Computed values

rhombohedral TaMo2B6 (R-3m); PET-OMAD-S (machine-learned potential); mean linear thermal expansion coefficient at 300 K: 9.339 10⁻⁶/K; mean Grüneisen parameter at 300 K: 2.465; heat capacity at constant pressure at 300 K: 155.97 J/(mol K); entropy at 298.15 K: 149.67 J/(mol K)
cubic CdHg3S4 (P-43m); DFT (PBEsol); mean linear thermal expansion coefficient at 300 K: 2.954 10⁻⁶/K; mean Grüneisen parameter at 300 K: 0.350; heat capacity at constant pressure at 300 K: 187.28 J/(mol K); entropy at 298.15 K: 334.72 J/(mol K)
NaCl-type potassium bromide (KBr); DFT (PBE); mean linear thermal expansion coefficient at 300 K: 43.70 10⁻⁶/K; mean Grüneisen parameter at 300 K: 1.636; heat capacity at constant pressure at 300 K: 52.32 J/(mol K); entropy at 298.15 K: 99.34 J/(mol K) [measured: linear thermal expansion coefficient 43 10⁻⁶/K (293 to 333 K), Grüneisen parameter 1.43 (adiabatic decompression), heat capacity 12.52 cal/(mol K) (298 K), standard entropy 95.9 J/(mol K) (cubic, 298 K)]
chalcopyrite silver indium telluride (AgInTe2); DFT (PBEsol); mean linear thermal expansion coefficient at 300 K: 5.436 10⁻⁶/K; mean Grüneisen parameter at 300 K: 0.595; heat capacity at constant pressure at 300 K: 97.56 J/(mol K); entropy at 298.15 K: 189.40 J/(mol K) [measured: linear thermal expansion coefficient 4.3 10⁻⁶/K (chalcopyrite, polycrystal)]
rock salt rubidium bromide (RbBr); PET-OMAD-S (machine-learned potential); mean linear thermal expansion coefficient at 300 K: 43.11 10⁻⁶/K; mean Grüneisen parameter at 300 K: 1.655; heat capacity at constant pressure at 300 K: 52.58 J/(mol K); entropy at 298.15 K: 108.78 J/(mol K) [measured: linear thermal expansion coefficient 36.98 10⁻⁶/K (rock-salt, single crystal, 270 K, interferometry), Grüneisen parameter 1.47 (300 K), heat capacity 52.8 J/(mol K) (298.15 K, evaluated compilation), standard entropy 110 J/(mol K) (298 K)]
cubic Mg3ZnTe4 (P-43m); PET-OMAD-S (machine-learned potential); mean linear thermal expansion coefficient at 300 K: 5.327 10⁻⁶/K; mean Grüneisen parameter at 300 K: 0.490; heat capacity at constant pressure at 300 K: 189.52 J/(mol K); entropy at 298.15 K: 318.16 J/(mol K)
NaCl-type scandium monoselenide (ScSe); PET-OMAD-S (machine-learned potential); mean linear thermal expansion coefficient at 300 K: 9.667 10⁻⁶/K; mean Grüneisen parameter at 300 K: 1.397; heat capacity at constant pressure at 300 K: 47.52 J/(mol K); entropy at 298.15 K: 65.22 J/(mol K)
zinc-blende InSb (F-43m); DFT (PBEsol); mean linear thermal expansion coefficient at 300 K: 5.376 10⁻⁶/K; mean Grüneisen parameter at 300 K: 0.593; heat capacity at constant pressure at 300 K: 48.50 J/(mol K); entropy at 298.15 K: 88.84 J/(mol K) [measured: linear thermal expansion coefficient 4.7 10⁻⁶/K (sphalerite, 300 K), Grüneisen parameter 0.8, heat capacity 49.5 J/(mol K) (298.15 K), standard entropy 86.2 J/(mol K) (298.15 K, evaluated compilation)]
cubic sodium iodide (NaI) (Fm-3m); DFT (PBEsol); mean linear thermal expansion coefficient at 300 K: 42.43 10⁻⁶/K; mean Grüneisen parameter at 300 K: 1.758; heat capacity at constant pressure at 300 K: 52.24 J/(mol K); entropy at 298.15 K: 97.78 J/(mol K) [measured: linear thermal expansion coefficient 45 10⁻⁶/K (295 K, compiled room-temperature measurements), Grüneisen parameter 1.66 (NaCl structure, 298 K, thermal expansion data), heat capacity 52.1 J/(mol K) (298.15 K, evaluated compilation), standard entropy 98.5 J/(mol K) (298 K)]
rock salt niobium carbide (NbC) (Fm-3m); DFT (PBEsol); mean linear thermal expansion coefficient at 300 K: 5.350 10⁻⁶/K; mean Grüneisen parameter at 300 K: 1.855; heat capacity at constant pressure at 300 K: 37.24 J/(mol K); entropy at 298.15 K: 33.96 J/(mol K) [measured: linear thermal expansion coefficient 6.6 10⁻⁶/K (fcc (γ)), heat capacity 36.23 J/(mol K) (single crystal, 298 K), standard entropy 37.26 J/(mol K) (298 K)]
osbornite (titanium nitride) (TiN); DFT (PBEsol); mean linear thermal expansion coefficient at 300 K: 6.528 10⁻⁶/K; mean Grüneisen parameter at 300 K: 1.783; heat capacity at constant pressure at 300 K: 37.28 J/(mol K); entropy at 298.15 K: 29.46 J/(mol K) [measured: linear thermal expansion coefficient 9.35 10⁻⁶/K (δ, 293 to 1273 K), heat capacity 36.2 J/(mol K), standard entropy 7.24 cal/(mol K) (298 K, nonstoichiometric compound)]
tetragonal RbKCl2 (P4/mmm); DFT (PBEsol); mean linear thermal expansion coefficient at 300 K: 38.31 10⁻⁶/K; mean Grüneisen parameter at 300 K: 1.639; heat capacity at constant pressure at 300 K: 103.16 J/(mol K); entropy at 298.15 K: 180.12 J/(mol K)